Calculated properties

* SnAg2Sc3 [Cmmm]: DFT-r2SCAN Sc 3d partial density of states at the Fermi level per eV per Sc atom 1.21, Ag 4d partial density of states at the Fermi level per eV per Ag atom 0.085, Sn 5s partial density of states at the Fermi level per eV per Sn atom 0.015, Sn 5p partial density of states at the Fermi level per eV per Sn atom 0.23
* Ta2O5 [Cmmm], sheared by +3% between the [001] and [100] axes: rMGGAC theoretical smallest direct gap 3.384 eV [measured: unstrained Ta2O5 (Amm2): band gap 4.0 eV (powder, diffuse reflectance)]
* Mg2Ge3ZnS6 [P2/m]: DFT-r2SCAN N(E) within ~0.4 eV of EF 0.038 states/eV per atom
* IrSc3 [Pnma]: DFT-r2SCAN ΔHf -0.67 eV per atom